DFT results

At the r²SCAN level, MgB2 (magnesium diboride) in I41/amd shows a mean atomic volume of 9.3 Å^3/atom. Experiment gives MgB2 (P6/mmm) a volume of 9.68 Å³/atom (diffraction).
According to r²SCAN, hexagonal molybdenum monophosphide (under biaxial strain of +1.5% in the (10-10) plane) has a mean atomic volume of 14.7 Å^3/atom. In the lab, unstrained MoP (P-6m2) shows a volume of 14.35 Å³/atom (diffraction).
According to PBE+D3, zinc-blende aluminum monophosphide has a mean atomic volume of 20.5 Å^3/atom.
At the r²SCAN level, Cs2Pb2Si2O7 in P-3m1 shows a mean atomic volume of 18.8 Å^3/atom.
At the r2SCAN+rVV10 level, L21 Pd2MnSn shows a mean atomic volume of 16.1 Å^3/atom. In experiments on Pd2MnSn (Fm-3m), the volume is 16.25 Å³/atom (diffraction).
According to GGA-PBEsol, ZnO (zinc monoxide) has a mean atomic volume of 11.8 Å^3/atom. When it is measured, the volume is 11.80 Å³/atom (diffraction).
According to r²SCAN, the Ce-Ni compound CeNi3 in R-3m has a mean atomic volume of 14.2 Å^3/atom. Experimentally, CeNi3 (P63/mmc) has a volume of 14.67 Å³/atom (diffraction).
At the r2SCAN+rVV10 level, Cu2ZnGeSe4 (CZGeSe) in I-4 shows a mean atomic volume of 21.5 Å^3/atom. Experiment gives Cu2ZnGeSe4 (I-42m) a volume of 21.73 Å³/atom (diffraction).
At the r²SCAN level, titanium iron silicide (Ti3Fe4Si) in P4/mmm shows a mean atomic volume of 12.0 Å^3/atom.
At the r2SCAN+rVV10 level, InGaO3 II shows a mean atomic volume of 11.4 Å^3/atom. Experiment gives InGaO3 (P63/mmc) a volume of 11.42 Å³/atom (diffraction).
According to r²SCAN, Sc2Cl3 (scandium sesquichloride) in C2/m has a mean atomic volume of 23.3 Å^3/atom.
At the r2SCAN+U level, Li3CrO4 in I-42m shows a mean atomic volume of 10.4 Å^3/atom.
According to r2SCAN+U, lanthanum copper iron oxide (La4CuFe2O12) in P-1 has a mean atomic volume of 12.2 Å^3/atom.
At the GGA-PBEsol level, B2NP in P3m1 shows a mean atomic volume of 8.7 Å^3/atom.
According to EAM (force field), Al (aluminium) (5 GPa) has a mean atomic volume of 15.6 Å^3/atom. In experiments on Al (Fm-3m) at ambient pressure, the volume is 16.41 Å³/atom (diffraction).
At the r2SCAN+rVV10 level, silver rhenium iodide (Ag2ReI6) in I4/mmm shows a mean atomic volume of 40.1 Å^3/atom.